Formula; Symmetry; Method; Remark; Result; expt.
amorphous Hf0.75Si0.25O0.8N0.8; -; r2SCAN+rVV10; "a learned potential made the glass; this method failed its lab check; its conductivities tend to be low"; "AF thermal conductivity at room temperature 0.722 W/m-K; thermal diffusivity α at room temperature 0.308 mm²/s"; -
NbO; P-6m2; DFT-HSE06; -; calculated bandgap energy 0.00 eV; NbO (Pm-3m): band gap = 0 eV (a metal, no gap)
ZrS4Cl6; P-1; r2SCAN+rVV10; -; "m_e* (DOS) 9.3 m0; conduction band effective density of states N_c at room temperature 7.1e+20 cm⁻³; spacing of the two lowest CBs 1.28 eV; m_h 2.0 m0; hole DOS mass m_dh 4.4 m0; effective density of states in the valence band at room temperature 2.4e+20 cm⁻³"; -
orthorhombic YMnC2; Cmcm, No. 63; DFT-PBEsol; -; "minority-spin electron-phonon coupling constant λ 0.58; minority-spin transport electron-phonon coupling constant 0.69"; -
AlB2-type zirconium diboride; -; DFT-r2SCAN; -; "minimum optical phonon frequency ω_min at the Γ point (imaginary modes negative) 453.8 cm-1; phonon-limited basal-plane resistivity at room temperature 4.864 μΩ cm; c-axis electron-phonon resistivity at room temperature 5.920 μΩ cm; electron-phonon coupling strength λ 0.126; 300 K electron mean free path 46.85 nm"; resistivity = 9.2 μΩ cm (298 K), resistivity = 9 μΩ cm
monoclinic Ag5Sn2Se7; C2, No. 5; r2SCAN+rVV10; -; ΔE_f -0.23 eV/atom; -
monoclinic V2Ni3Ir4; C2/m, No. 12; DFT-r2SCAN; -; "PDOS(E_F) of vanadium 3d orbitals per eV per atom of V 0.92; PDOS(E_F) of nickel 3d orbitals per eV per atom of Ni 1.01; PDOS(E_F) of iridium 5d orbitals per eV per atom of Ir 0.70"; -
trigonal SrBiPuO6; P-31c, No. 163; DFT-HSE06; -; calculated bandgap energy 2.87 eV; -